Computed values

| crystal | space group | method | remark | result | experiment |
|---|---|---|---|---|---|
| CsOsO4 | I41/a | r²SCAN | - | convex hull distance ΔE$_{hull}$ 0.0 meV/atom; cohesion energy 4.76 eV/atom; density ρ 4.96 g/cm^3; formation energy per atom including spin-orbit coupling -1.399 eV/atom | - |
| orthorhombic RbCe$_{2}$O$_{4}$ | Cmcm | r2SCAN+U | One compound that might be among its lowest competing phases, Ce16O27 (from the Materials Project, space group P1, with 86 atoms in its primitive cell), went uncalculated, so the energy above the hull may be too low | convex hull distance ΔE$_{hull}$ 82 meV/atom | - |
| orthorhombic La$_{3}$EuO$_{4}$Cl$_{4}$ | Pmm2 | r²SCAN | - | convex hull distance ΔE$_{hull}$ 7 meV/atom; cohesion energy 5.89 eV/atom; density ρ 5.58 g/cm^3 | - |
| monoclinic C$_{6}$H$_{14}$N$_{4}$O$_{8}$S$_{2}$ | Cc | r2SCAN+rVV10 | - | convex hull distance ΔE$_{hull}$ 116 meV/atom; cohesion energy 4.39 eV/atom; density ρ 1.93 g/cm^3 | - |
| monoclinic Lu$_{5}$Os$_{2}$O$_{12}$ | C2/m | r²SCAN | - | convex hull distance ΔE$_{hull}$ 0.0 meV/atom; cohesion energy 6.73 eV/atom; density ρ 10.14 g/cm^3; formation energy per atom including spin-orbit coupling -2.943 eV/atom | - |
| hexagonal RbCeSe$_{2}$ | P6$_{3}$/mmc | r2SCAN+rVV10 | - | convex hull distance ΔE$_{hull}$ 0.0 meV/atom; cohesion energy 4.66 eV/atom; density ρ 4.84 g/cm^3 | - |
| CsHI | Immm | r2SCAN+rVV10 | - | convex hull distance ΔE$_{hull}$ 76 meV/atom; cohesion energy 2.65 eV/atom; density ρ 3.45 g/cm^3; formation energy per atom including spin-orbit coupling -1.118 eV/atom | - |
| K2HgZrI6 | R3 | r2SCAN+rVV10 | - | convex hull distance ΔE$_{hull}$ 99 meV/atom; cohesion energy 2.87 eV/atom; density ρ 4.33 g/cm^3; formation energy per atom including spin-orbit coupling -1.118 eV/atom | - |
| tetragonal RaCe$_{2}$CoS$_{5}$ | I4/mcm | r²SCAN | - | convex hull distance ΔE$_{hull}$ 0.0 meV/atom; cohesion energy 5.22 eV/atom; density ρ 5.59 g/cm^3; formation energy per atom including spin-orbit coupling -2.006 eV/atom | - |
| orthorhombic Ca$_{5}$Bi$_{6}$O$_{8}$Br$_{12}$ | Immm | r²SCAN | - | convex hull distance ΔE$_{hull}$ 0.0 meV/atom; cohesion energy 3.87 eV/atom; density ρ 5.70 g/cm^3; formation energy per atom including spin-orbit coupling -1.751 eV/atom | - |
| triclinic C$_{15}$H$_{10}$BrClO | P$\bar{1}$ | r2SCAN+rVV10 | - | convex hull distance ΔE$_{hull}$ 217 meV/atom; cohesion energy 5.21 eV/atom; density ρ 1.77 g/cm^3 | - |
| monoclinic Mn$_{3}$Ga$_{2}$Cl$_{8}$ | C2/m | r2SCAN+U+rVV10 | - | convex hull distance ΔE$_{hull}$ 78 meV/atom; density ρ 2.92 g/cm^3 | - |
| rhombohedral HgCd$_{2}$O$_{3}$ | R$\bar{3}$m | r²SCAN | - | convex hull distance ΔE$_{hull}$ 7 meV/atom; cohesion energy 2.84 eV/atom; density ρ 8.68 g/cm^3; formation energy per atom including spin-orbit coupling -0.987 eV/atom | - |
| monoclinic KAgGaF$_{6}$ | C2 | r²SCAN | - | convex hull distance ΔE$_{hull}$ 44 meV/atom; cohesion energy 3.73 eV/atom; density ρ 3.73 g/cm^3 | - |
| tetragonal Li$_{8}$N$_{2}$Te | I4$_{1}$md | r²SCAN | - | convex hull distance ΔE$_{hull}$ 0.0 meV/atom; cohesion energy 2.90 eV/atom; density ρ 2.68 g/cm^3; formation energy per atom including spin-orbit coupling -0.673 eV/atom | - |
| triclinic K$_{2}$Fe$_{2}$Br$_{7}$ | P$\bar{1}$ | r2SCAN+U+rVV10 | - | convex hull distance ΔE$_{hull}$ 38 meV/atom; density ρ 3.42 g/cm^3 | - |
| tetragonal K$_{2}$BaAm$_{2}$O$_{7}$ | I4/mmm | r²SCAN | - | convex hull distance ΔE$_{hull}$ 0.0 meV/atom; cohesion energy 4.90 eV/atom; density ρ 6.64 g/cm^3; formation energy per atom including spin-orbit coupling -2.652 eV/atom | - |
| trigonal ZnMnS$_{2}$ | P3m1 | r²SCAN | - | convex hull distance ΔE$_{hull}$ 17 meV/atom; cohesion energy 3.69 eV/atom; density ρ 3.73 g/cm^3 | - |
| triclinic Hg$_{3}$Sb$_{2}$At$_{2}$ | P$\bar{1}$ | r2SCAN+rVV10 | - | convex hull distance ΔE$_{hull}$ 19 meV/atom; density ρ 8.72 g/cm^3; formation energy per atom including spin-orbit coupling -0.083 eV/atom | - |
| monoclinic Fe$_{2}$PoBr$_{8}$ | C2/m | r2SCAN+U+rVV10 | - | convex hull distance ΔE$_{hull}$ 100 meV/atom; density ρ 4.55 g/cm^3; formation energy per atom including spin-orbit coupling -0.553 eV/atom | - |
| GeI3Cl | Pmn21 | r2SCAN+rVV10 | - | convex hull distance ΔE$_{hull}$ 30 meV/atom; cohesion energy 2.43 eV/atom; density ρ 3.84 g/cm^3; formation energy per atom including spin-orbit coupling -0.478 eV/atom | - |
| monoclinic C$_{14}$H$_{9}$BrN$_{2}$ | P2$_{1}$ | r2SCAN+rVV10 | - | convex hull distance ΔE$_{hull}$ 266 meV/atom; cohesion energy 5.34 eV/atom; density ρ 1.76 g/cm^3 | - |
| triclinic Cs$_{2}$Cu$_{2}$P$_{6}$O$_{18}$·8H$_{2}$O | P$\bar{1}$ | r2SCAN+U | - | convex hull distance ΔE$_{hull}$ 27 meV/atom; density ρ 2.82 g/cm^3 | - |
| tetragonal Li$_{2}$CdSiS$_{4}$ | I$\bar{4}$ | r²SCAN | - | convex hull distance ΔE$_{hull}$ 11 meV/atom; cohesion energy 3.72 eV/atom; density ρ 2.81 g/cm^3 | Li2CdSiS4 (orthorhombic, Pmn21): density 2.88 g/cm³ (X-ray density) |
| monoclinic CsAc$_{2}$(IO$_{6}$)(O$_{2}$) | P2/m | r²SCAN | - | convex hull distance ΔE$_{hull}$ 13 meV/atom; cohesion energy 4.64 eV/atom; density ρ 7.06 g/cm^3; formation energy per atom including spin-orbit coupling -1.987 eV/atom | - |
| trigonal CsTlWBr$_{6}$ | P$\bar{3}$1c | r2SCAN+U+rVV10 | - | convex hull distance ΔE$_{hull}$ 118 meV/atom; density ρ 4.69 g/cm^3 | - |
| monoclinic CsZrBS$_{4}$ | P2$_{1}$/m | r²SCAN | - | convex hull distance ΔE$_{hull}$ 29 meV/atom; cohesion energy 4.82 eV/atom; density ρ 3.69 g/cm^3 | - |
| monoclinic K$_{3}$Pm$_{2}$DySe$_{6}$ | C2/m | r2SCAN+rVV10 | 4f levels left out | convex hull distance ΔE$_{hull}$ 2 meV/atom; density ρ 4.90 g/cm^3 | - |
| tetragonal EuBi$_{2}$O$_{4}$Br | P4/mmm | r²SCAN | - | convex hull distance ΔE$_{hull}$ 0.0 meV/atom; cohesion energy 4.39 eV/atom; density ρ 8.33 g/cm^3; formation energy per atom including spin-orbit coupling -1.857 eV/atom | - |
| KCuPdS5 | P21/m | r²SCAN | - | convex hull distance ΔE$_{hull}$ 0.0 meV/atom; cohesion energy 3.49 eV/atom; density ρ 3.59 g/cm^3 | - |
| Ruddlesden-Popper Rb$_{2}$CdCl$_{4}$ | - | r2SCAN+rVV10 | - | convex hull distance ΔE$_{hull}$ 16 meV/atom; cohesion energy 3.13 eV/atom; density ρ 3.28 g/cm^3 | - |
| monoclinic WCs2Br4F2 | C2/m | r2SCAN+U+rVV10 | - | convex hull distance ΔE$_{hull}$ 27 meV/atom; density ρ 5.00 g/cm^3 | - |